Crystal  Space group  Case  Method  Remark  Result  experiment
SnCdCu2Te4  I-42m  Cu vacancy (V_Cu)  DD-RSH-CAM  -  acceptor ionization energy (0/−) 0.04 eV; acceptor level (0/−) below E_c 0.82 eV  -
CrGeMoO6  P42nm  -  r²SCAN+U  -  maximum spin moment within an atomic sphere 2.39 Bohr magnetons; average spin splitting in the highest 1 eV of occupied states 0.046 eV; splitting between spin-up and spin-down bands averaged over the bottom 1 eV of empty states 0.039 eV; ΔE (lowest non-altermagnetic order minus lowest altermagnetic order) 2.6 meV per magnetic atom  -
C10H18N2O6Zn2  P21/c  -  r²SCAN+rVV10  -  energy above the ground-state hull 108 meV atom⁻¹; crystal binding energy relative to isolated atoms 4.44 eV atom⁻¹; D_calc 2.17 g cm⁻³  -
SnZnCu2TeSe3  Cm  -  hybrid DFT (HSE06)  -  theoretical E_g^dir 0.53 eV; theoretical electronic band gap E_g with SOC included 0.44 eV; theoretical SOC-corrected minimum direct gap 0.44 eV  -
Na8Ga2O7  P21/c  -  r²SCAN shifted to the HSE06 gap  -  lowest photon energy with direct absorption coefficient α_dir ≥ 1 μm⁻¹ 4.01 eV; theoretical E_onset − E_g 0.03 eV; lowest photon energy with direct absorption coefficient α_dir ≥ 10 μm⁻¹ 4.51 eV; direct absorption coefficient at 589 nm 0.00 per μm; ideal PCE at 0.5 μm absorber thickness (direct transitions only) 0.0 %  -
Pd6Sr2As5  I4/mmm  -  DFT (r2SCAN)  -  magnetic moment per atom 0.00 μB per atom  -
In2ZnPo4  I-4  -  r²SCAN+rVV10  -  electron occupation of the 3d subshell per zinc atom 10; occupied Zn 3d band centre relative to the VBM -7.04 eV; electron occupation of the 5s subshell per indium atom 1.2; occupied In 5s band centre relative to the VBM -5.55 eV; electron occupation of the 5p subshell per indium atom 1.7; occupied In 5p band centre relative to the VBM -4.00 eV  -
ReTa2Si(210) surface  P42/nbc  -  DFT (r2SCAN)  -  surface energy σ 2.71 J/m2  -
CsPrS2  R-3m  Pr on Cs's site  hybrid DFT (HSE06)  further charges may be stable; 4f levels left out  double donor level (2+/+) above E_v 2.68 eV; double donor level (2+/+) below E_c 0.33 eV  -
Zr3TiZn2  P4/mmm  -  DFT (r2SCAN)  -  11 component of the elastic stiffness tensor in Voigt notation 134 GPa; 12 component of the elastic stiffness tensor in Voigt notation 89.3 GPa; 13 component of the elastic stiffness tensor in Voigt notation 93.1 GPa; 33 component of the elastic stiffness tensor in Voigt notation 125 GPa; 44 component of the elastic stiffness tensor in Voigt notation 56.8 GPa; 66 component of the elastic stiffness tensor in Voigt notation 46.8 GPa  -
Cu4O(SeO3)3  P-1  -  r²SCAN and HSE06  -  electronic part of the relative permittivity (ε_el) 3.41; ionic dielectric constant 2.95; index of refraction (n) 1.85; birefringence magnitude 0.073; reflectance in the transparent region below the gap 0.088; α_e 25.9 Å³ per formula unit  -
ZnRh5Hf6  Immm  -  DFT (r2SCAN)  -  DOS at the Fermi level 0.74 per eV per atom  -
IrCoO4  Cmmm  -  DFT (r2SCAN)  -  Curie point T_c 471 K; MFA critical temperature T_c 592 K; Θ_CW 592 K; magnon energy bandwidth 212 meV  -
CaSO4(010) (Cmcm) deposited on LuN(100) (Fm-3m)  -  -  r²SCAN+rVV10  -  work of separation 0.69 J/m2; shortest interfacial contact distance 2.31 Å; interface dipole potential -0.36 eV  -
FeAl  Imma  +3% biaxial strain in the (001) plane  PET-OMat-S (machine-learned potential)  -  lowest optical-branch frequency at the BZ center (negative for an imaginary mode) 147.9 1/cm  -
YMg5Ag2  Immm  -  DFT (r2SCAN)  -  bulk modulus 52 GPa  -
Pt6RhTa2  C2/m  -  DFT (r2SCAN)  -  resistivity–mean free path product along the worst axis 22.2 ×10⁻¹⁶ Ω m²  -
CaWP2O8  C2/m  -  r²SCAN+U  -  electron effective mass along a 37 m_0  -
wurtsalt ZnZrN2  P3m1  -  hybrid DFT (HSE06)  -  minimum direct CB1–CB2 splitting near the CBM (HSE06, up to 5 eV) 1.63 eV  -
HgCdS2  Pna21  interstitial Cd  hybrid DFT (HSE06)  further charges may be stable  double donor level (2+/+) above E_v 1.29 eV; double donor level (2+/+) below E_c 0.03 eV; donor level (+/0) above E_v 1.32 eV; donor ionization energy (+/0) 0.00 eV  -
PZT 40/60  Pmm2  Ti vacancy (V_Ti), Wyckoff position 2h (0.5, 0.31, 0.45)  hybrid DFT (HSE06)  further charges may be stable  donor level (+/0) above E_v 0.48 eV; donor ionization energy (+/0) 2.88 eV; transition level (0/4−) above E_v 0.71 eV; transition level (0/4−) below E_c 2.65 eV  -
PtNi2FeN  P4/mmm  -  DFT (r2SCAN)  -  colour parameter L* 78; color coordinate a* -2; b* (CIELAB color) 4; CIELAB chroma C* 5  -
Ba3SrN2F2  Cm  electrons  r²SCAN + spin-orbit coupling  -  thermoelectric power at 900 K and a carrier density of 1e+18 cm⁻³ -672 uV/K; thermoelectric power at 900 K and a carrier density of 1e+19 cm⁻³ -476 uV/K; thermoelectric power at 900 K and a carrier density of 1e+20 cm⁻³ -281 uV/K; thermoelectric power at 900 K and a carrier density of 1e+21 cm⁻³ -108 uV/K  -
Cs2NaDyBr6  Fm-3m  -  r²SCAN+rVV10  4f levels left out  theoretical band gap 4.80 eV  -
LuKO2  P63/mmc  -  DFT (r2SCAN)  -  conduction-band effective mass 0.42 m_0  -
YbNa3Br6  C2  -  hybrid DFT (HSE06)  -  highest Yb on-site moment magnitude within atom-centered spheres 0.98 Bohr magnetons  -
LiHgPO4  P-421m  -  r²SCAN+rVV10  -  heat of formation -1.98 eV atom⁻¹  -
ThAg2Br6  P-31m  -  rVV10  -  lowest optical-branch frequency at the BZ center (negative for an imaginary mode) 20.92 1/cm  -
BaNi  P63/mmc  -  hybrid DFT (HSE06)  -  lowest optical-branch frequency at the BZ center (negative for an imaginary mode) 53.25 1/cm  -
BeCd4S5  I-4  interstitial Be (Be_i)  r²SCAN with HSE06 band edges  further charges may be stable  double donor level (2+/+) above E_v 2.47 eV; double donor level (2+/+) below E_c 0.13 eV; donor level (+/0) above E_v 2.56 eV; donor ionization energy (+/0) 0.03 eV  -
Mg4Se3S  P-43m  -  r²SCANh  -  mean atomic volume 25.1 Å³/atom  -
dithallium tritelluride  Cc  -  rev-vdW-DF2  -  heat of formation -0.14 eV atom⁻¹  Tl2Te3 (C2/c): formation enthalpy -90.2 kJ/mol, or -0.187 eV per atom (at 298 K, by electromotive force measurements)